r2SCAN+U run on CsMo3O8 (P-3m1) finished: energy above the convex hull = 0.0 meV/atom, crystal density = 3.83 g/cm^3
DFT-r2SCAN run on La3Pd7Ga2 (I4/mmm) finished: g(E_F) = 0.43 per eV per atom
r2SCAN+rVV10 with HSE06 band edges run on Fddd Sc2S3(001) on F-43m ScNiBi(110) finished: valence band discontinuity ΔE_v (positive if higher in Sc2S3) = -2.01 eV, conduction band discontinuity ΔE_c (positive if higher in Sc2S3) = -0.28 eV
DFT-PBEsol run on Ag2AsS3 (Imm2), -4.5% biaxial strain in the (100) plane finished: mean in-plane stress σ_∥ (positive = tensile) = -3.608 GPa
r2SCAN+rVV10 run on LaThN2I (P21/m) finished: single-crystal elastic constant C44 = 62.2 GPa, single-crystal elastic constant C55 = 22.4 GPa, single-crystal elastic constant C66 = 5.5 GPa, single-crystal elastic constant C15 = -5.3 GPa, single-crystal elastic constant C25 = -5.1 GPa, single-crystal elastic constant C35 = -11.0 GPa
DFT-r2SCAN run on Mg6Ag5 (Immm) finished: g(E_F) = 0.31 per eV per atom
r2SCAN with HSE06 band edges run on zinc-blende ZnS (F-43m), Si on S's site, in the growth that favours it most finished: defect formation enthalpy with the Fermi energy at midgap = 2.95 eV
r2SCAN+U run on BaCoF4 (Cc) finished: volume = 14.9 A^3/atom; vs experiment: BaCoF4 (Cmc21): volume = 15.11 Å³/atom (296 K, diffraction)
r2SCAN with HSE06 band edges run on Mg2InPN4 (Pmn21), carbon substituting for nitrogen (CN), site 2a at 0 0.39 0.08 finished: no. of unpaired electrons for defect charge +1 = 2, no. of unpaired electrons for defect charge 0 = 1, no. of unpaired electrons for defect charge -1 = 0.00
DFT-r2SCAN run on La2In3Al2 (C2/m) finished: formation enthalpy = -0.51 eV atom⁻¹
rev-vdW-DF2 run on Si2S3 (R-3m) finished: lowest optical phonon frequency at Γ (imaginary shown as negative) = 108.2 cm-1
SOGGA run on ZnHg4Se2Te3 (I-4m2), -0.5% biaxial strain in the (001) plane finished: E_strained − E_unstrained = 0.223 meV/atom, mean in-plane stress σ_∥ (positive = tensile) = -0.223 GPa
SOGGA run on Ni4Cu4Zn (I4/mmm) finished: electronic DOS in a window of about ±0.4 eV centered on the Fermi energy = 0.990 states/eV per atom
r2SCAN+rVV10 run on LiGaBr4 (P21/c) finished: single-crystal elastic constant C46 = -0.1 GPa
r2SCAN+rVV10 run on MgGa2Te4 (I-42m), at 300 K finished: median v_g (heat carriers, lowest-κ direction) = 1.3 km s⁻¹, κ-weighted median phonon lifetime for transport along the least conductive direction = 53 ps
DFT-PBEsol run on Mg2Zn2Se3Te (C2) finished: transverse elastic wave velocity in the polycrystal = 2.079 km s⁻¹, θ_D from elastic constants = 235.4 K